1. ordered Sb2S1.5Te1.5 (P2/m, #10), two-dimensional (2D) nanosheet, 2L: HSE06+D3(BJ) (remark: doubtful: the cells may differ in a second way, such as a distortion that only some of them made, so their differences needn't come from the stated change) theoretical direct band gap 0.596 eV
2. β-Al2TiO5 (Cmcm), -2.4% uniaxial strain along [010]: B1WC theoretical direct band gap 4.804 eV
3. BiSrO2Cl (P2_1/m, #11), (010)-oriented surface, t_film = 4.2 Å: HSEsol theoretical direct band gap 4.203 eV; vs measured: bulk BiSrO2Cl (Cmcm): band gap 3.5 eV (powder)
4. C9H9ClN2O2 (P-1, #2), biaxial ε_∥ = +2.4%, (001) plane: DFT (LDA) theoretical direct band gap 2.455 eV
5. zinc-blende CdSe (F-43m), -1.2% biaxial strain in the (110) plane: DFT (PBEsol) theoretical direct band gap 0.422 eV; vs measured: unstrained CdSe (sphalerite, F-43m): band gap 1.7 eV (300 K, direct)
6. Au2HgSiS3Te (Cm): hybrid DFT (HSE06) theoretical direct band gap 1.168 eV
7. wurtzite MgTe (P63mc), -1.5% uniaxial strain along [11-20]: hybrid DFT (HSE06) theoretical direct band gap 3.266 eV, harmonic mean of the directional hole effective masses 0.575 mₑ, strain energy 0.896 meV per atom, uniaxial stress (tension positive) -0.570 GPa; vs measured: unstrained MgTe (β, wurtzite, P63mc): band gap 3.49 eV (direct)
8. HgPdCs2Cl6 (I4/mmm, #139), (100)-oriented surface, t_film = 3.7 Å: DFT (r2SCAN) theoretical direct band gap 1.784 eV
9. La3Au3SbAs2H3 (R3): r2SCAN0 theoretical direct band gap 1.778 eV
10. Zn3NaKO4 (Cm, #8): hybrid DFT (HSE06) theoretical direct band gap 2.853 eV
11. MgCdZn2O4 (Cmmm), +2.25% shear strain between [010] and [001]: DFT (LDA) theoretical direct band gap 0.892 eV
12. ordered In0.25Ga0.25Al0.5Sb (P-4m2, #115), pressure: 2 GPa: hybrid DFT (HSE06) theoretical direct band gap 1.359 eV
13. perovskite zinc metagermanate (Pnma, #62): DFT (LDA) theoretical direct band gap 2.129 eV
14. Cs2NaLi2Br5 (P1), -3% uniaxial strain along [100]: GW (G0W0@r2SCAN) theoretical direct band gap 6.853 eV
15. Si2H2Cl4 (P2_1/c, #14), pressure: 3 GPa: HSE06+D3 theoretical direct band gap 5.797 eV
16. chalcopyrite cadmium tin arsenide, +1% [110] uniaxial strain: HISS theoretical direct band gap 0.599 eV; vs measured: unstrained CdSnAs2 (chalcopyrite, I-42d): band gap 0.26 eV (298 K)
17. SnAuAs (R3m, #160): evGW0@r2SCAN theoretical direct band gap 1.583 eV
18. ZrHf2S4Se2 (P-3m1, #164): revPBE0 theoretical direct band gap 2.428 eV
19. ScLaSrO4 (I4mm, #107): DSH theoretical direct band gap 6.108 eV
20. ordered In0.25Ga0.75P0.5As0.5 (R3m, #160), shear strain of +3.38% between the [0001] and [1-100] directions: DFT (PBEsol) theoretical direct band gap 0.151 eV
21. Sc2InN3 (P-3m1), at 2 GPa: GW (G0W0@PBE) theoretical direct band gap 3.230 eV
22. GePb2Te3 (P-3m1), at 6 GPa: hybrid DFT (HSE06) theoretical direct band gap 0.744 eV
23. AlIn2PAs2 (P3m1, #156), pressure: 3 GPa: mTASK theoretical direct band gap 1.885 eV
24. Ca2SrTeO6 (R-3, #148): DFT (r2SCAN) theoretical direct band gap 4.503 eV
25. Sr2Se3 (P-1, #2): r2SCANh theoretical direct band gap 1.931 eV
26. PbCdF6 (R-3, #148), biaxial ε_∥ = -1.5%, (0001) plane: hybrid DFT (HSE06) (remark: doubtful: it relaxed to a cell whose proportions differ from the given one's by over 8%) theoretical direct band gap 4.305 eV, strain energy 0.258 meV per atom, mean in-plane normal stress in the tension-positive convention -0.149 GPa
27. VAg2PO6 (C2/m, #12): hybrid DFT (HSE06) theoretical direct band gap 3.335 eV
28. Al2TeSe4 (I4/m, #87), pressure: 1.5 GPa: DD-PBE0 theoretical direct band gap 2.419 eV
29. Al2MgGeO6 (P-3m1, #164), constrained to the MgAl2SnO6 lattice: B3PW91 theoretical direct band gap 0.779 eV
30. Zn2SrK2S4 (C2/m, #12): SCAN0 theoretical direct band gap 4.194 eV
31. AgInSe2 (silver indium selenide) (P4_2/m, #84), -0.5% [100] uniaxial strain: DD-r2SCANH theoretical direct band gap 4.326 eV; vs measured: unstrained AgInSe2 (I-42d): band gap 1.18 eV
32. HgCd2SSe2 (P3m1): MS-B86bl (remark: doubtful: the gap is so narrow that the bands may be crossed or inverted) theoretical direct band gap 0.134 eV